Iridium (Ir)
Ionization energy: 865 kJ/mol

Platinum (Pt)
Ionization energy: 864 kJ/mol

Gold (Au)
Ionization energy: 890 kJ/mol

Mercury (Hg)
Ionization energy: 1007 kJ/mol